Simulation summary

According to phonons alone in PBEsol, at 300 K, tetragonal Sc-Ag compound ScAg<sub>2</sub> (space group I4/mmm, no. 139) has an electron MFP at 300 K of 18.6 nm.

At the DFT-PBE level, rhombohedral Ti<sub>5</sub>Sb<sub>2</sub>S<sub>3</sub> (space group R-3m, no. 166) shows a G-modulus of 60 GPa and an elastic modulus (E) of 154 GPa.

At the PET-MAD-S 1.6 (machine-learned potential) level, tetragonal VNb<sub>2</sub>CN<sub>2</sub> (space group I4/mmm, no. 139) shows a lowest zone-centre optic mode frequency (negative when imaginary) of 107.1 cm^-1.

At the r2SCAN+U level, monoclinic sodium vanadium oxide (NaV<sub>2</sub>O<sub>4</sub>) (space group P2<sub>1</sub>/m, no. 11) shows a volume of 11.9 Å³/atom. Experimentally, NaV2O4 (C2/c) has a volume of 11.58 Å³/atom (293 K, diffraction).

At the LDA (VWN) level, alpha-Ga (+1.8% shear strain between [010] and [001]) shows a density of electronic states g(E) within roughly 0.2 eV on either side of the Fermi level of 0.215 states/eV per atom and a mean Fermi velocity ⟨v<sub>F</sub>⟩ of 7.742 10⁵ m/s.

At the an optimally tuned hybrid with spin-orbit coupling level, monoclinic scandium hafnium titanium nitride (ScHf<sub>2</sub>TiN<sub>5</sub>) (space group Cm, no. 8) shows a calculated VBM–CBM gap of 1.66 eV.

At the DFT-PBEsol level, cubic ordered K<sub>0.5</sub>Li<sub>0.5</sub> (space group Pm-3m, no. 221) shows a volume of 44.5 Å³/atom.

At the DFT-r2SCAN level, trigonal WB<sub>3</sub>P<sub>5</sub> (space group P3m1, no. 156) shows a mass density of 5.18 g/cm³, a formation energy ΔE<sub>cp</sub> relative to the most competing phases of 32 meV per atom and an E<sub>coh</sub> per atom of 5.26 eV per atom.

According to DFT-r2SCAN, cubic thallium platinum selenide (Tl<sub>7</sub>PtSe<sub>8</sub>) (space group Fm-3m, no. 225) has a volume of 26.5 Å³/atom.

At the r2SCAN+rVV10 level, rock-salt AgCl (space group Fm-3m, no. 225) shows an E<sub>f</sub> of -0.67 eV per atom. As measured, AgCl (Fm-3m) has a formation enthalpy of -30.11 kcal/mol, or -0.6528 eV/atom (298 K).

According to DFT-r2SCAN, orthorhombic cesium calcium iodide (CsCaI<sub>3</sub>) (space group Cmcm, no. 63) has an ε<sub>elec</sub> from r2SCAN of 3.41.

At the GW (G0W0 from r2SCAN) level, tetragonal Cd<sub>2</sub>SiS<sub>4</sub> (space group I-42m, no. 121) (start: r²SCAN) shows a calculated VBM–CBM gap of 3.65 eV.

According to DFT-r2SCAN, hexagonal tantalum nitride (TaN) (space group P6<sub>3</sub>/mmc, no. 194) has a mass density of 15.28 g/cm³, a formation energy ΔE<sub>cp</sub> relative to the most competing phases of 112 meV per atom, an E<sub>coh</sub> per atom of 7.62 eV per atom and a N(E<sub>F</sub>) of 0.14 per eV per atom. In the lab, TaN (hexagonal, P-62m) shows a cohesive energy of 7.8 eV per atom (atomization enthalpy at 298 K, thermochemical cycle). In the lab, TaN (phase not stated) shows a density of 14.1 g/cm³ (X-ray density).

At the PBE+D3 level, an atomically thin sheet of orthorhombic Sb<sub>2</sub>Te<sub>3</sub> (space group Pnma, no. 62) (2 layers) shows a cleavage energy of 0.39 J/m².

At the r2SCAN+D4 level, BiIrSe3 (space group Pnma) shows a volume of 23.1 Å³/atom.

According to mBJ, rhombohedral Pb<sub>5</sub>Ti<sub>6</sub>O<sub>15</sub>(SeO<sub>3</sub>)<sub>2</sub> (space group R-3m, no. 166) has a calculated E<sub>g</sub>^dir − E<sub>g</sub> (mBJ) of 0.03 eV.